First-principles data

- BaCaNiF6 in P-31c, trigonal: DFT-HSE06 max abs(m) in Ni atomic spheres 1.76 μ_B
- MnAu4 in Immm: DFT-r2SCAN plasma energy 6.82 eV, root-mean-square Fermi velocity 10.9 ×10⁵ m/s, product of electrical resistivity ρ and carrier mean free path λ 12.1 ×10⁻¹⁶ Ω m², minimum plasma energy ħω_p 6.63 eV, maximum Drude plasma frequency 6.92 eV, best-axis ρλ 11.7 ×10⁻¹⁶ Ω m²
- VCoGa in P-62m: DFT-r2SCAN density of states at the Fermi energy 0.40 per eV per atom
- Hf4CP in I41md, tetragonal: SevenNet-0 (machine-learned potential) volume per atom 19.2 A^3/atom
- Ir2NiPtCu6 in Pm, monoclinic: DFT-r2SCAN electronic DOS in a window of about ±0.4 eV centered on the Fermi energy 0.684 states/eV per atom
- CdZn3Se4 in P-4m2, tetragonal, ε_biax = +1.5% in the (110) plane, all other strains zero: DD-r2SCANH calculated electronic band gap 2.21 eV [measured: CdZn3Se4 (alloy, F-43m): band gap = 2.46 eV (film, 15 K, photoluminescence)]
- K2CaMg5Si8O22(OH)2 in C2, monoclinic: DFT-r2SCAN 3p-projected electron count per K site in the occupied bands 6.0, occupied K 3p band centre relative to the VBM -11.22 eV, 1s-projected electron count per H site in the occupied bands 0.3, occupied H 1s band centre relative to the VBM -5.67 eV, 3p-projected electron count per Si site in the occupied bands 0.9, occupied Si 3p band centre relative to the VBM -4.76 eV
- Hf3Rh2Ir in P-3m1, trigonal: DFT-r2SCAN main component Vzz of the EFG tensor at Rh 0.37 ×10²¹ V/m², ηQ(Rh) 0.00
- SmAsS in Pnma: DFT-r2SCAN main component Vzz of the EFG tensor at As -30.8 ×10²¹ V/m², ηQ(As) 0.21, magnitude of CQ(As) 231 MHz, frequency of the uppermost As NQR line 117 MHz, main component Vzz of the EFG tensor at S -2.51 ×10²¹ V/m², ηQ(S) 0.19
- LaNiPN in P4/nmm: DFT-r2SCAN magnitude of CQ(N) 1.29 MHz, frequency of the uppermost N NQR line 0.967 MHz
- Cs2CdS2 in Ibam, orthorhombic, ε_biax = +1.6% in the (010) plane, all other strains zero: r2SCAN50 calculated Eg (direct) 5.574 eV
- Rh6Al5Si in Immm, orthorhombic: DFT-r2SCAN volume per atom 13.1 A^3/atom
- Y2CF2 in P-3m1, trigonal: DFT-r2SCAN incompressibility 124 GPa
- Mg2Ir5CuB2 in P4/mbm, tetragonal: DFT-r2SCAN shortest Ir–B bond length 2.14 Å, shortest Ir–Cu bond length 2.56 Å, shortest Mg–B bond length 2.59 Å
- amorphous MgAl2O4, interstitial Cl: DFT-HSE06 (remark: this method missed its lab check; a learned potential made the glass) standard deviation of the site distribution of vertical levels for the 0 to -1 transition, referenced to the valence band top 0.33 eV
- Sr2MgIn8 in P4/mmm, tetragonal: DFT-r2SCAN shear modulus 19.4 GPa, Young's modulus 49.6 GPa, Poisson's coefficient ν 0.28, mass density 6.07 g/cm^3, bulk modulus (K) 37.1 GPa, universal anisotropy factor AU 0.56
- non-crystalline SiO1.58N0.28: r2SCAN+rVV10 (remark: a learned potential made the glass; this method failed its lab check; its conductivities tend to be low) Allen-Feldman thermal conductivity at 100 K 0.450 W/(m·K), Allen-Feldman thermal conductivity at 150 K 0.651 W/(m·K), Allen-Feldman thermal conductivity at 200 K 0.796 W/(m·K), Allen-Feldman thermal conductivity at 250 K 0.904 W/(m·K), Allen-Feldman thermal conductivity at 400 K 1.10 W/(m·K), Allen-Feldman thermal conductivity at 500 K 1.17 W/(m·K)
- 1L-ZrSe3/Rh(111): r2SCAN+rVV10 with HSE06 band edges (remark: the sheet didn't stay whole; this method failed a lab check: a barrier's change between two contacts, against spectra) electron injection barrier 0.220 eV, hole injection barrier 1.00 eV
- Ti6ZnBi in Pm-3, cubic, Bi-site In, 1 out of 4: rev-vdW-DF2 (remark: doubtful: it includes the strain energy of another functional's geometry) substitutional energy -0.46 eV
- Y2PdAu in P21/m, monoclinic, (001) surface, Y termination above Pd: DFT-r2SCAN direction-averaged surface stress (tensile positive) 1.2 N/m
- HfTiNi2Sn2 in Pm, monoclinic: DFT-r2SCAN conduction-band effective mass 0.71 m_0
- RbCoFe2Cl8 in P-1, triclinic: r2SCAN+U+rVV10 net magnetization 0.22 T, spin polarization at the Fermi level -100 %
- SrYAgS3 in Pnma, orthorhombic: DFT-HSE06 calculated electronic band gap 2.67 eV
- Fr2LiCr3F12 in R-3m, rhombohedral: r2SCAN+U main component Vzz of the EFG tensor at Fr 3.85 ×10²¹ V/m², ηQ(Fr) 0.00, main component Vzz of the EFG tensor at Li -0.013 ×10²¹ V/m², ηQ(Li) 0.00, magnitude of CQ(Li) 0.012 MHz, frequency of the uppermost Li NQR line 0.006 MHz